Simulation summary

According to r2SCAN+SOC, K5Te3 (space group I4/m) (remark: The undoped crystal's own electrons and holes change the coefficient by 10 μV/K or more up to 10¹⁹ per cm³ at 300 K, up to 10²¹ at 600 K and up to 10²¹ at 900 K, and the second set's often at heavier doping and lower temperature too. Those values, of which some even have their sign reversed, hang on the gap, and on giving electrons and holes the same relaxation time. r2SCAN usually makes a gap too narrow. HSE06 gives these bands a gap of 0.75 eV; The holes are so heavy that they may hop rather than move in bands, which the calculation assumes) has a 300 K conductivity-to-relaxation-time ratio (undoped) of 0.060 ×10¹⁸ per Ω m s, a 600 K conductivity-to-relaxation-time ratio (undoped) of 2.4 ×10¹⁸ per Ω m s and a 900 K conductivity-to-relaxation-time ratio (undoped) of 8.5 ×10¹⁸ per Ω m s.
According to r2SCAN+rVV10, the barium gold telluride Ba₄AuTe₃ (space group Pmmm, orthorhombic) has a plasma energy of 1.68 eV, a v_F,rms of 3.23 ×10⁵ m/s, a product of electrical resistivity ρ and carrier mean free path λ of 60.1 ×10⁻¹⁶ Ω m², a minimum plasma frequency of 1.56 eV, a largest principal value of ω_p of 1.75 eV and a product of bulk resistivity and mean free path (ρ_0λ) along the optimal axis of 52.9 ×10⁻¹⁶ Ω m².
At the the Boltzmann equation for a metal (on r2SCAN's electron-phonon coupling, with PBEsol's spin-orbit correction) level, Ge1 La4 Te3 (space group I4/mmm, tetragonal) shows an electronic mean free path ℓ at room temperature from r²SCAN, with any spin–orbit coupling correction included of 8.1 nm, a phonon contribution to the electrical resistivity at room temperature at the r2SCAN level, with any spin-orbit coupling (SOC) correction included of 29.76 μΩ-cm, a r2SCAN resistivity of a square wire of width 8 nm at room temperature, including any spin-orbit correction of 46.4 μΩ-cm, a Drude relaxation time at room temperature (r2SCAN, with any spin-orbit correction) of 13.0 fs, a ratio of the largest to the smallest principal resistivity of 1.28 and a phonon-limited resistivity along the most conductive direction at room temperature of 27.61 μΩ-cm.
According to r2SCAN+rVV10, NaZnCl3 (space group C2/c) has an electron effective mass for density of states calculations of 0.46 m_0, an effective DOS N_c (T = 300 K) of 7.9e+18 per cm³, an energy offset of the second conduction band from the first of 1.03 eV, a hole effective mass of 9.5 m_0, a m_dh* of 11 m_0 and a hole effective density of states (Nv) at room temperature of 9.7e+20 per cm³.
At the r²SCAN level, ordered Mg₀.₂₅Zn₀.₇₅Au (space group P4/mmm, tetragonal) shows an ε_1 at 633 nm of -15 and an imaginary part of the dielectric function at 633 nm of 16.
At the HSE level, K1 La1 S4 Si1 (space group P2₁/m, monoclinic) shows an optical dielectric constant of 4.27, a refractive index (RI) of 2.07, an optical anisotropy Δn of 0.231, a reflectance R (hν < E_g) of 0.121 and an electronic polarisability of 22.0 Å³ per formula unit.
According to r2SCAN+rVV10 shifted to the HSE06 gap, Au1 Br2 Cl1 Rb1 (space group C2/m, monoclinic) has a static index of refraction (electronic only) of 3.17, an optical dielectric constant of 10.0, a Δn (long-wavelength limit) of 1.947, an optical anisotropy Δn (589 nm) of 0.875 and a direct absorption edge (α = 1 μm⁻¹) of 0.77 eV.
According to HSE, ordered In₀.₅Al₀.₅P₀.₂₅As₀.₇₅ (space group P3m1, trigonal) ((101̄0)-plane biaxial strain: +1.2%) has a softest optical mode frequency at q = 0 (negative if unstable) of 44.43 cm^-1.
According to PET-OMat-S (machine-learned potential), B3 In1 N4 (space group P4̄m2, tetragonal) has a softest optical mode frequency at q = 0 (negative if unstable) of 150.2 cm^-1.
At the r²SCAN level, the barium niobium oxide Ba₂Nb₂O₇ (space group Cmc2₁, orthorhombic) (temperature: 300 K) shows a phononic part of the thermal conductivity for heat flow along the crystallographic a axis of 4.1 W/(m·K), a κ_L,b of 1.4 W/(m·K) and a lattice thermal conductivity κ_l in the c direction of 1.9 W/(m·K).
According to GGA-PBEsol, the iron boride Fe₃B (space group Pnma, orthorhombic) (uniaxial strain ε = +1.5% along [001]) has an atomic volume of 9 A^3/atom.
According to r²SCAN, Ag5Sn (space group C2/m) (remark: metallic, and in good metals electrons carry most of the heat) has a bulk modulus divided by modulus of rigidity of 4.13, a longitudinal sound velocity v_L of 3.53 km s⁻¹, a shear wave velocity of 1.51 km s⁻¹, a Debye-averaged speed of sound of 1.71 km s⁻¹, a θ_D of 193 K and a minimum lattice thermal conductivity κ_min of 0.53 W/(m·K).
At the an estimate of Ce³⁺'s light (PBEsol ΔSCF and a learned potential's force constants, scaled to measurement) level, the cesium calcium hydride Cs₃CaH₅ (space group Immm, orthorhombic) shows an estimated Ce³⁺ 5d→4f emission energy of 1.85 eV.
At the Meep, on PBEsol level, Ti₂V intermetallic (space group I4/mmm, tetragonal) (gap: HSE06, wavelength: 365, period: 100, width: 30, height: 150) shows a polarization extinction ratio (PER) of the wire grid at 365 nm of 40.5 dB and a wire-grid polarizer transmittance at 365 nm of 65 %.
According to r²SCAN, a neutral Pd-on-Ni antisite in PdNiIn2 (space group Fm-3m) (32-atom cell) has a mean outward relaxation of the nearest neighbours around the defect of 0.042 Å and a largest displacement magnitude among host-lattice atoms of 0.042 Å.
At the a dielectric-dependent hybrid+SOC level, β-Al₀.₅In₀.₅GaO₃/β-AlGaO₃, pseudomorphic on β-Ga₂O₃(001) (remark: this method failed a lab check: barrier for holes) shows a valence band offset of β-Al₀.₅In₀.₅GaO₃ with respect to β-AlGaO₃ of 0.305 eV.
At the r²SCAN level, hexagonal Mn₅Si₃ shows a paramagnetic Curie temperature θ_p of 1120 K. In experiments on Mn5Si3 (P63/mcm), the Curie-Weiss temperature is -9.1 K (hexagonal).
At the r²SCAN level, the silver magnesium tin sulfide Ag₂MgSnS₄ (space group I4̄, tetragonal) shows an average static dielectric constant of 8.5, an average polar optical phonon energy ħω_po of 34 meV and an average phonon energy of 23 meV.
At the r2SCAN+rVV10 level, Au1 Ba4 Br1 I2 (space group P2/m, monoclinic) shows a Ba-5d N(E_F) per eV per Ba atom of 0.84, an Au-5d N(E_F) per eV per Au atom of 0.071, an I-5p N(E_F) per eV per I atom of 0.041 and a Br-4p N(E_F) per eV per Br atom of 0.030.
According to r²SCAN, I2 K4 O9 (space group P6₃/mmc, hexagonal) has an electron effective mass in the ab plane of 0.79 m_0 and an electron effective mass along the c axis of 0.70 m_0.
At the MACE-MPA-0 (machine-learned potential) level, Mn3AgN (space group P-4m2) (remark: doubtful) shows an atomic volume of 12 A^3/atom. When Mn3AgN (Pm-3m) is measured, the volume is 12.99 Å³/atom (diffraction).
According to r2SCAN+rVV10, R-3m YOF(0001) on Im-3m Nb(100) (remark: this method missed its lab check) has an out-of-plane ε_∞ of the film of 3.11.
At the PBE0 level, Sn on Zn's site next to interstitial H in wurtzite ZnO (space group P63mc) (remark: Sn_Zn–H_i(+3) is lower with its parts further apart) shows a binding energy of the complex (positive = bound) for Sn_Zn²⁺ + Hᵢ⁺ → (Sn_Zn-Hᵢ)³⁺ of -1.01 eV.
At the r²SCAN level, the iridium palladium boride Ir₄PdB₄ (space group P1̄, triclinic) shows an elastic stiffness C24 of 0.0 GPa, an elastic stiffness C25 of 25.1 GPa, an elastic stiffness C26 of 1.9 GPa, an elastic stiffness C34 of 28.1 GPa, an elastic stiffness C35 of 29.1 GPa and an elastic stiffness C36 of -1.4 GPa.